Within r²SCAN+D4, Hg2MoO4 (P2/c) is found to have a heat of formation of -1.36 eV atom⁻¹.
Within DFT (r2SCAN), ScNbSnB$_2$ (Amm2) is found to have a heat of formation of -0.55 eV atom⁻¹.
CaScO$_2$Cl (C2/m) was studied in DFT (r2SCAN), where its heat of formation equals -3.39 eV atom⁻¹.
ScIBr (P$\bar{1}$) was studied in r²SCAN+rVV10, where its heat of formation equals -1.53 eV atom⁻¹.
Ni$_2$Al (P$\bar{3}$m1) was studied in DFT (r2SCAN), where its heat of formation equals -0.48 eV atom⁻¹.
Within r²SCAN+rVV10, TlHgCl$_3$ (Pm$\bar{3}$m) is found to have a heat of formation of -0.94 eV atom⁻¹.
Ti$_2$Ta$_2$Cu$_3$ (P6/mmm) was studied in DFT (PBE), where its heat of formation equals -0.05 eV atom⁻¹.
Within DFT (r2SCAN), AgFeSe$_2$ (Pmc2$_1$) is found to have a heat of formation of -0.31 eV atom⁻¹.
Within DFT-LDA, Au$_2$SnIn (P3m1) is found to have a heat of formation of -0.05 eV atom⁻¹.
KPbNbTcO$_6$ (P4mm) was studied in r²SCAN+rVV10, where its heat of formation equals -2.19 eV atom⁻¹.
In the lab, PtCu3 (Pm-3m) shows a formation enthalpy of -43.2 kJ/mol. Within DFT (r2SCAN), PtCu$_3$ (Pm$\bar{3}$m) (remark: doubtful: it includes the strain energy of another functional's geometry) is found to have a heat of formation of -0.15 eV atom⁻¹.
HgBeBr$_4$ (P$\bar{4}$2c) was studied in HSE06+D3, where its heat of formation equals -0.81 eV atom⁻¹.
Hf3Nb5C8 (Amm2) was studied in PET-MAD-S 1.6 (machine-learned potential), where its heat of formation equals -0.87 eV atom⁻¹.
Within DFT (r2SCAN), (H$_3$O)LiSO$_4$ (R3) is found to have a heat of formation of -1.43 eV atom⁻¹.
Within r²SCAN+rVV10, Y$_6$B$_7$F$_6$ (Amm2) (non-spin-polarized) is found to have a heat of formation of -2.23 eV atom⁻¹.
Measurements on Pb2O(CO3) (P212121) find a formation enthalpy of -920.5 kJ/mol (298 K). Within r²SCAN+rVV10, Pb2O(CO3) (C2/m) is found to have a heat of formation of -1.42 eV atom⁻¹.
Within r²SCAN+rVV10, MnPTe3 (R-3) is found to have a heat of formation of -0.20 eV atom⁻¹.
Within DFT-LDA, GeTiO$_3$ (R$\bar{3}$) (remark: doubtful: it includes the strain energy of another functional's geometry) is found to have a heat of formation of -2.55 eV atom⁻¹.
Within DFT (r2SCAN), Na3MgHP2O8 (P-1) is found to have a heat of formation of -2.43 eV atom⁻¹.
CsSnCl3 (Pnma) (no spin) was studied in r²SCAN+rVV10, where its heat of formation equals -1.70 eV atom⁻¹.
Within DFT (PBE), Pa$_2$RuSb$_4$ (P$\bar{4}$m2) is found to have a heat of formation of -0.49 eV atom⁻¹.
In experiments on Cu2In (P63/mmc), the formation enthalpy is -24 kJ/mol, or -0.0829 eV/atom (η). Within DFT (r2SCAN), η-Cu$_2$In (P6$_3$/mmc) is found to have a heat of formation of 0.06 eV atom⁻¹.
Sc$_3$ZnC (Pm$\bar{3}$m) was studied in DFT (r2SCAN) (remark: doubtful: it includes the strain energy of another functional's geometry), where its heat of formation equals -0.55 eV atom⁻¹.
Ti$_4$Ni$_5$Sb$_5$ (I$\bar{4}$) was studied in DFT (PBE), where its heat of formation equals -0.56 eV atom⁻¹.
Cs3FeF5 (C2/m) was studied in r²SCAN+U, where its heat of formation equals -2.71 eV atom⁻¹.
Within DFT (r2SCAN), TlCuMnS2 (I-4m2) is found to have a heat of formation of -0.68 eV atom⁻¹.
As measured, MnO2 (phase not stated) has a formation enthalpy of -126 kcal/mol. Within DFT (r2SCAN), manganese(IV) oxide (MnO$_2$) (I4/m) is found to have a heat of formation of -1.99 eV atom⁻¹.
Within DFT (r2SCAN), SrPtGe (Pnma) is found to have a heat of formation of -0.85 eV atom⁻¹.
Hf2NiIr5 (P4/mmm) was studied in DFT (r2SCAN), where its heat of formation equals -0.79 eV atom⁻¹.
Within hybrid DFT (HSE06), RbPbSnTe$_2$Cl (Pmn2$_1$) is found to have a heat of formation of -0.91 eV atom⁻¹.
Measurements on SrC2 (I4/mmm) find a formation enthalpy of -18 kcal/mol (298 K). Within DFT (PBE), tetragonal strontium acetylide is found to have a heat of formation of -0.06 eV atom⁻¹.
Within DFT (PBE), SrRh$_2$P$_2$ (I4/mmm) is found to have a heat of formation of -0.96 eV atom⁻¹.